Calculated properties

CoPtIrO6 [#163] (300 K) was studied in r2SCAN+U, where its median group speed of heat-carrying modes in the direction of best heat conduction equals 1.9 km/s and its median lifetime of phonons carrying heat along the best-conducting direction equals 13 ps.

Within PBEsol, PuAl [#123] is found to have a volumetric mass density of 11.32 g/cm³, an a-axis lattice constant of 2.923 Å, a lattice parameter c of 4.652 Å and a mean distance between the aluminum site and the 2 closest atoms of 2.923 Å.

Within HSEsol, the (11-20) surface plane of YGaN2 [#156] (5.3 Å thin film) is found to have a computed lowest direct band-gap energy E_dir of 2.125 eV.

BaAuGa3 [#107] was studied in r²SCAN, where its hyperbolic spectral bandwidth Δ(ħω) equals 0.00 eV and its mean imaginary part of the interband dielectric function from 800 to 2500 nm equals 29.

YBiO3 [#161] was studied in r²SCAN, where its a-axis CTE at 300 K equals -0.4 10⁻⁶/K, its linear thermal expansion coefficient αb at 300 K equals -0.4 10⁻⁶/K and its linear thermal expansion coefficient along the c axis at 300 K equals 7.1 10⁻⁶/K.

Within r2SCAN with HSE06 band edges, the V_B defect in orthorhombic MgB12C2 (Wyckoff site 8h, x = 0, y = 0.09, z = 0.68, growth conditions giving the lowest defect formation energy) is found to have a formation energy at the VBM for charge state 0 of 4.12 eV, a formation energy at the VBM for charge state -1 of 5.96 eV, a formation energy at the VBM for charge state -2 of 8.49 eV and a formation energy at the VBM for charge state -3 of 11.65 eV.

trirutile CuTa2O6 was studied in r²SCAN (remark: has imaginary modes), where its most imaginary phonon frequency equals -256 1/cm and its ω_max equals 911 1/cm.

Within r²SCAN, BaNp(PO4)2 [C2/c] is found to have a barium phonon band centre of 80 1/cm, a neptunium phonon band centre of 121 1/cm, a phosphorus phonon band centre of 636 1/cm and an oxygen phonon band centre of 495 1/cm.

Within r²SCAN, CaMn2Bi2 [#11] (300 K) is found to have a phonon thermal conductivity along the a axis of 1.1 W/m-K, a phonon thermal conductivity along b of 1.3 W/m-K and a κL,c of 1.0 W/m-K.

Within Meep, on r2SCAN, pyrite-type SiP2 [Pa-3] is found to have a 193 nm extinction ratio as a wire-grid polarizer of 21.4 dB and a transmittance of the wire-grid polariser at a wavelength of 193 nm of 46 %.

Within r²SCAN, the Cr_V defect (8-fold site) in hexagonal V5Si3 (substitution level 1/20) is found to have an electronic density of states near the Fermi level (within about 0.4 eV) of 0.868 states/eV per atom.

Within r2SCAN+rVV10 with HSE06 band edges, the Hf(0001) (P63/mmc)/Te2SO7(110) (Pmn21) interface (remark: this method failed a lab check: a barrier's change between two metals on one substrate) is found to have an n-type SBH of 1.38 eV and a p-type SBH of 3.45 eV.

Cu3AgZn2Si2Se8 [#5] was studied in HSE06, where its enthalpy of formation equals -0.5 eV per atom.

Ti2TaO6 [#12] was studied in HSE06, where its computed Eg^dir equals 1.44 eV and its computed SOC-corrected band gap equals 1.41 eV.

CuAgSb2O4 [#1] was studied in evGW0@PBEsol, where its computed lowest direct band-gap energy E_dir equals 2.505 eV.

Within r2SCAN+U shifted to the HSE06 gap, K2NaFeF6 [#225] is found to have a direct-transition absorption onset at α = 10 × 10⁴ cm⁻¹ of 6.58 eV, a direct absorption coefficient at 589 nm of 0.00 per μm and a maximum theoretical PV efficiency for a 0.5-micrometer-thick absorber (direct absorption only) of 0.0 %.

Ba4Bi2N [I4/mmm] was studied in r2SCAN+rVV10, where its local magnetic moment on N equals 0.64 μ_B.

Within r²SCAN, Cr2ZrO8 [#31] is found to have an energy separation between the two highest valence bands of 0.00 eV.

In the lab, Eu2PdSi3 (P6/mmm) shows a volume of 21.77 Å³/atom (diffraction). Eu2PdSi3 [#191] was studied in r²SCAN, where its average volume per atom equals 21 Å³ per atom.

Within r2SCAN+rVV10 with HSE06 band edges, I4/mmm In(101) on P-3m1 MgI2(0001) (remark: this method failed a lab check: a barrier's change between two metals on one substrate) is found to have an n-type SBH of 1.11 eV and a p-type SBH of 3.03 eV.

The Sc_Sb defect in CuScSb2S5 [#36] (site 4a: 0 0.35 0.78) was studied in r2SCAN+rVV10 with HSE06 band edges, where its transition level ε(0/2-) measured from the VBM equals 1.56 eV and its transition level ε(0/2-) measured down from the CBM equals 0.02 eV.

Zr2CuZn [#123] was studied in r²SCAN, where its R(450 nm) equals 47 %, its R(550 nm) equals 54 %, its R(633 nm) equals 57 % and its R(650 nm) equals 57 %.

AgSeO4 [#15] was studied in r²SCAN, where its average volume per atom equals 15 Å³ per atom.

Within r²SCAN, the N_i defect in Ti2SiC [#194] is found to have a binding energy Eb of one inserted N atom of 1.31 eV, a volume change on inserting one N atom of 5.6 Å³ and a net spin moment change of the simulation cell after inserting one nitrogen atom of 0.00 μ_B.